## MoH14C6N2O4F2 (C2/c, 116 atoms per cell, 173 K, diffraction)
Experimental results
unit cell volume: 1121 Å³

## KNiF3 (cubic perovskite, Pm-3m, 5 atoms per cell)
Experimental results
unit cell volume: 64.87 Å³

## SrS (NaCl type, Fm-3m, Z = 4)
Experimental results
unit cell volume: 216.9 Å³

## CsICl2 (F5_1, R-3m, hexagonal axes, 12 atoms per cell)
Experimental results
unit cell volume: 423.7 Å³

## ThRh (Cmcm, Z = 4)
Experimental results
unit cell volume: 183.4 Å³

## LaYbSe3 (Cmcm, Z = 4, diffraction)
Experimental results
unit cell volume: 528.2 Å³

## Ca2Pt3O8 (R-3m, hexagonal axes, 39 atoms per cell, diffraction)
Experimental results
unit cell volume: 512.1 Å³

## LaOBr (PbFCl type, P4/nmm, 6 atoms per cell)
Experimental results
unit cell volume: 126.1 Å³

## C5H5BrClN (Pca21, 52 atoms per cell, 297 K, X-ray diffraction)
Experimental results
unit cell volume: 670.5 Å³

## Ba2YReO6 (B-site ordered cubic double perovskite, Fm-3m, Z = 4, powder, diffraction)
Experimental results
unit cell volume: 584.9 Å³

## Bi2Te3 (rhombohedral, R-3m, hexagonal axes, Z = 3)
Experimental results
unit cell volume: 506.7 Å³

## Mn2ScNbO6 (R3, hexagonal axes, 30 atoms per cell, synchrotron powder X-ray diffraction at room temperature)
Experimental results
unit cell volume: 348.3 Å³

## TiGePd (P-62m, Z = 3, 293 K, diffraction)
Experimental results
unit cell volume: 139.7 Å³

## C10H14CoN8O2 (C2/m, 70 atoms per cell, 293 K, diffraction)
Experimental results
unit cell volume: 747.2 Å³

## Ti2Co (E9_3, Fd-3m, 96 atoms per cell)
Experimental results
unit cell volume: 1435 Å³

## Cs2MnSO4F3 (P21/c, 44 atoms per cell, diffraction)
Experimental results
unit cell volume: 787 Å³

## C4H5O2N5 (P21/c, Z = 4, 298 K, diffraction)
Experimental results
unit cell volume: 673.8 Å³

## Ca5(AsO4)3F (apatite, P63/m, 42 atoms per cell)
Experimental results
unit cell volume: 566.3 Å³

## TaB2 (C32, P6/mmm, 3 atoms per cell)
Experimental results
unit cell volume: 27.12 Å³

## Si (α, cF8, Fd-3m, 8 atoms per cell, 298 K)
Experimental results
unit cell volume: 160.2 Å³

## Sr(FeSb3)4 (Im-3, 34 atoms per cell, powder, 3 K, diffraction)
Experimental results
unit cell volume: 768.6 Å³

## AuMg (CsCl type, Pm-3m, 2 atoms per cell)
Experimental results
unit cell volume: 34.65 Å³

## ThOS (PbFCl type, P4/nmm, 6 atoms per cell)
Experimental results
unit cell volume: 105.9 Å³

## BaYFe2O5 (Pmma, 18 atoms per cell, diffraction)
Experimental results
unit cell volume: 233.5 Å³